DFT results

With HSE06, we obtain for La3InO6 (space group Cmc21) a calculated smallest valence-to-conduction band separation at the same k-point of 4.41 eV. Calculations on Ga2GeSi3P2 (space group R3m) with r2SCAN yield a calculated smallest valence-to-conduction band separation at the same k-point of 1.39 eV. Calculations on tetragonal cesium chloride CsCl2 (space group I4/mmm) with r2SCAN+rVV10 yield a calculated smallest valence-to-conduction band separation at the same k-point of 2.55 eV. Calculations on AgCdScI6 (space group P312) with HSE06 yield a calculated smallest valence-to-conduction band separation at the same k-point of 2.41 eV. With HSE06, we obtain for orthorhombic ZnGeN2 (space group Pna2_1) a calculated smallest valence-to-conduction band separation at the same k-point of 3.25 eV. Measurements on it find a band gap of 3.42 eV (powder). With HSE06, we obtain for monoclinic lead cadmium iodide PbCdI4 (space group C2/m) a calculated smallest valence-to-conduction band separation at the same k-point of 3.28 eV. With HSE06, we obtain for monoclinic thallium zirconium sulfide Tl4ZrS4 (space group P2_1/c) a calculated smallest valence-to-conduction band separation at the same k-point of 2.83 eV. Calculations on RbAuBr3 (space group C2/m) with HSE06 yield a calculated smallest valence-to-conduction band separation at the same k-point of 0.89 eV. Calculations on trigonal Os6Mg15Sb2H36 (space group P-3m1) with HSE06 yield a calculated smallest valence-to-conduction band separation at the same k-point of 2.01 eV. Calculations on monoclinic CsAsSe2 (space group C2/m) with HSE06 yield a calculated smallest valence-to-conduction band separation at the same k-point of 2.28 eV and a mass density of 3.13 g/cm3. Calculations on cubic perovskite MnTlF3 with HSE06 yield a calculated smallest valence-to-conduction band separation at the same k-point of 4.44 eV. With HSEsol, we obtain for rhombohedral cesium silver sulfide CsAg3S2 (space group R-3m) a calculated smallest valence-to-conduction band separation at the same k-point of 2.48 eV, a mass density of 4.21 g/cm3 and an energy relative to competing phases of 28 meV per atom. Calculations on Na2AsS2Cl (space group Pc) with HSE06 yield a calculated smallest valence-to-conduction band separation at the same k-point of 2.19 eV. With HSE06, we obtain for trigonal TlRbSeO3 (space group P-3) a calculated smallest valence-to-conduction band separation at the same k-point of 3.74 eV. Calculations on monoclinic rubidium silver gallium iodide Rb2AgGaI6 (space group P2_1/c) with HSE06 yield a calculated smallest valence-to-conduction band separation at the same k-point of 1.01 eV. Calculations on RbNaMg3Te4 (space group P2) with r2SCAN+rVV10 yield a calculated smallest valence-to-conduction band separation at the same k-point of 2.55 eV. With HSE06, we obtain for K2TlSbS3 (space group Cm) a calculated smallest valence-to-conduction band separation at the same k-point of 3.17 eV. With HSE06, we obtain for SrMg5P4 (space group P-3m1) a calculated smallest valence-to-conduction band separation at the same k-point of 2.68 eV. With PBE, we obtain for monoclinic HfO2 a calculated smallest valence-to-conduction band separation at the same k-point of 4.11 eV. When it is measured, the smallest direct gap is 5.61 eV (monoclinic, powder, 300 K, diffuse reflectance). With r2SCAN, we obtain for orthorhombic potassium iron fluoride KFeF4 (space group Cmc2_1) a calculated smallest valence-to-conduction band separation at the same k-point of 2.73 eV. With HSE06, we obtain for trigonal HfBaLi2Si2O8 (space group P312) a calculated smallest valence-to-conduction band separation at the same k-point of 4.09 eV, a mass density of 5.28 g/cm3 and an energy relative to competing phases of 196 meV per atom. Calculations on rhombohedral potassium copper phosphide K3Cu3P2 (space group R-3m) with HSE06 yield a calculated smallest valence-to-conduction band separation at the same k-point of 2.07 eV and a mass density of 3.22 g/cm3. Calculations on NbBr5 (space group C2/m) with HSE06 yield a calculated smallest valence-to-conduction band separation at the same k-point of 2.46 eV. With HSE06, we obtain for Ac2Zr3O9 (space group P2/c) a calculated smallest valence-to-conduction band separation at the same k-point of 5.26 eV and a calculated fundamental gap including spin–orbit effects of 5.16 eV. Calculations on SrF2 (space group Pnma) with HSE06 yield a calculated smallest valence-to-conduction band separation at the same k-point of 9.31 eV, a mass density of 4.65 g/cm3 and an energy relative to competing phases of 47 meV per atom. In experiments on SrF2 (Fm-3m), the density is 4.24 g/cm³ (theoretical full density). With HSE06, we obtain for cubic copper titanium telluride Cu4TiTe4 (space group P-43m) a calculated smallest valence-to-conduction band separation at the same k-point of 1.70 eV, a mass density of 6.17 g/cm3 and an energy relative to competing phases of 10 meV per atom. Calculations on trigonal sodium tantalum chloride NaTaCl6 (space group P-31c) with HSE06 yield a calculated smallest valence-to-conduction band separation at the same k-point of 4.01 eV. Calculations on monoclinic SrHfP2O8 (space group C2/m) with r2SCAN yield a calculated smallest valence-to-conduction band separation at the same k-point of 5.40 eV. With HSE06, we obtain for Sn2OF2 (space group P21/m) a calculated smallest valence-to-conduction band separation at the same k-point of 3.50 eV. With rev-vdW-DF2, we obtain for KInI2 (space group P4/mmm) a calculated smallest valence-to-conduction band separation at the same k-point of 2.48 eV. With HSE06, we obtain for monoclinic potassium lutetium hafnium selenide KLuHfSe4 (space group P2/m) a calculated smallest valence-to-conduction band separation at the same k-point of 1.94 eV. Calculations on tetragonal CuBiOTe (space group P4/nmm) with HSE06 yield a calculated smallest valence-to-conduction band separation at the same k-point of 0.73 eV.